First-principles data

| crystal | space group | system | functional | remark | bulk modulus B [GPa] | experiment |
|---|---|---|---|---|---|---|
| Co | Fm-3m | - | DFT-PBE | - | 215 | bulk modulus 187 GPa (fcc) |
| ordered Mg0.5Zn0.5O | Cm | - | DFT-PBEsol | - | 133 | - |
| GeSi3 | P-4m2 | -1.6% biaxial strain in the (001) plane | DFT-PBEsol | - | 96 | - |
| AlBN2 | P-4m2 | - | PET-OMAD-S (machine-learned potential) | - | 261 | - |
| LuPd | Pnma | spin polarization neglected | DFT-r2SCAN | - | 99 | - |
| CrRuScTc | F-43m | spin polarization neglected | DFT-r2SCAN | - | 215 | - |
| BaPd | Cmcm | - | PET-OMAD-S (machine-learned potential) | - | 33 | - |
| ordered TiPtGe0.5Si0.5 | P-4m2 | - | DFT-PBEsol | - | 174 | - |
| Cu3O12Ru4 | P-1 | - | DFT-r2SCAN | - | 126 | - |
| BaIn2 | P6/mmm | - | DFT-r2SCAN | - | 33 | - |
| CNTaTi | P4/mmm | - | DFT-PBEsol | - | 321 | - |
| TiNbC2 | I41/amd | - | PET-OMAD-S (machine-learned potential) | - | 255 | - |
| rocksalt hafnium(III) nitride | - | - | DFT-PBEsol | - | 292 | bulk modulus 260 GPa |
| Ag3Fe | Pm-3m | - | DFT-PBEsol | not the ground state | 123 | - |
| Hg2Pb | P6/mmm | - | DFT-PBEsol | - | 53 | - |
| LiNbO3-type lithium metatantalate | - | - | PET-OMAD-S (machine-learned potential) | - | 128 | bulk modulus 126.36 GPa (trigonal, 298 K, Hill average of measured adiabatic single-crystal elastic constants) |
| half-Heusler NbRuSb | - | - | DFT-PBEsol | - | 186 | - |
| BrO3Rb | R3m | - | DFT-PBEsol | - | 20 | - |
| pyrite-type palladium diantimonide | - | - | PET-OMAD-S (machine-learned potential) | - | 95 | - |
| ordered In0.5Ga0.5P | P3m1 | uniaxial strain ε = +3.6% along [0001] | DFT-PBEsol | - | 65 | - |
| AgAlCu | P3m1 | - | DFT-PBEsol | - | 121 | - |
| Ge4Sr | I4/mmm | - | MACE-MPA-0 (machine-learned potential) | - | 50 | - |
| CNNb2W2 | P4mm | - | DFT-PBEsol | - | 316 | - |
| rocksalt strontium monoselenide | Fm-3m | - | DFT-PBE | - | 41 | bulk modulus 45.2 GPa (powder) |